Within HSEsol, Ba₂Cl₂HgO₂ in #12 (remark: without LO-TO splitting) is found to have a highest zone-center phonon frequency of 624 cm⁻¹. B₃CTi₂Zr₄ in #5 was studied in r²SCAN (remark: without LO-TO splitting), where its highest zone-center phonon frequency equals 594 cm⁻¹. Within PET-OMAD-S (machine-learned potential), Ag₂Al₆Cu in #164 (remark: without LO-TO splitting) is found to have a highest zone-center phonon frequency of 282 cm⁻¹. BiPbRb in #186 was studied in N12 (remark: without LO-TO splitting), where its highest zone-center phonon frequency equals 114 cm⁻¹. F₆NaRu in #148 (+0.5% biaxial strain in the (0001) plane) was studied in GGA-PBEsol (remark: doubtful: it relaxed to a cell whose proportions differ from the given one's by over 8%; without LO-TO splitting), where its highest zone-center phonon frequency equals 652 cm⁻¹. Ca₂NiPdZn in #44 (+3% biaxial strain in the (001) plane, other dimensions held) was studied in r²SCAN (remark: without LO-TO splitting), where its highest zone-center phonon frequency equals 191 cm⁻¹. Within HSE, CdCl₆GeK₂ in #146 (remark: without LO-TO splitting) is found to have a highest zone-center phonon frequency of 262 cm⁻¹. Within GGA-PBEsol, PbBe4SSe4 in I-4m2 (remark: without LO-TO splitting) is found to have a highest zone-center phonon frequency of 577 cm⁻¹. NiO₄ScZn in #15 was studied in r²SCAN+U (remark: without LO-TO splitting), where its highest zone-center phonon frequency equals 658 cm⁻¹. Within r²SCAN+D3(BJ), GeO₈Si₃ in #47 (remark: without LO-TO splitting) is found to have a highest zone-center phonon frequency of 955 cm⁻¹. CuP3O9 in Cc was studied in r²SCAN (remark: without LO-TO splitting), where its highest zone-center phonon frequency equals 1274 cm⁻¹. InIrMgZr in #216 (+3% biaxial strain in the (001) plane, other dimensions held) was studied in GGA-PBEsol (remark: without LO-TO splitting), where its highest zone-center phonon frequency equals 273 cm⁻¹. Br₄I₂Rb₂Te in #87 was studied in GGA-PBEsol (remark: without LO-TO splitting), where its highest zone-center phonon frequency equals 184 cm⁻¹. AuInS4 in C2/m was studied in GGA-PBEsol (remark: without LO-TO splitting), where its highest zone-center phonon frequency equals 336 cm⁻¹. Within r²SCAN, clinobarylite (BaBe₂O₇Si₂) (remark: without LO-TO splitting) is found to have a highest zone-center phonon frequency of 1055 cm⁻¹. BaNiO₂ in #63 (+1.2% shear strain between [001] and [010]) was studied in rigid-ion Morse (force field) (remark: doubtful: it relaxed to a cell whose proportions differ from the given one's by over 8%; without LO-TO splitting), where its highest zone-center phonon frequency equals 620 cm⁻¹. Within PET-MAD-S 1.6 (machine-learned potential), AuAlSeTe in I212121 (remark: without LO-TO splitting) is found to have a highest zone-center phonon frequency of 355 cm⁻¹. Within HSEsol, Na₂P₂Th in #164 (remark: without LO-TO splitting) is found to have a highest zone-center phonon frequency of 274 cm⁻¹. Within r²SCAN, barium vanadium sulfide (BaVS₃) in #9 (remark: without LO-TO splitting) is found to have a highest zone-center phonon frequency of 474 cm⁻¹. When BaVS3 (P63/mmc) is measured, the highest zone-centre phonon is 366 cm⁻¹ (single crystal, Raman scattering at room temperature). Within GGA-PBEsol, AuCaCuLa in #156 (remark: without LO-TO splitting) is found to have a highest zone-center phonon frequency of 224 cm⁻¹. Ga₂Ti₂W in #127 was studied in PET-OMat-S (machine-learned potential) (remark: without LO-TO splitting), where its highest zone-center phonon frequency equals 352 cm⁻¹. YSi2 in P6/mmm was studied in r²SCAN (remark: without LO-TO splitting), where its highest zone-center phonon frequency equals 404 cm⁻¹. KClF6 in R-3 (+1.5% uniaxial strain along [11-20]) was studied in r²SCAN+D3(BJ) (remark: without LO-TO splitting), where its highest zone-center phonon frequency equals 572 cm⁻¹. BiSiTe₃ in #162 was studied in r²SCAN+rVV10 (remark: without LO-TO splitting), where its highest zone-center phonon frequency equals 496 cm⁻¹.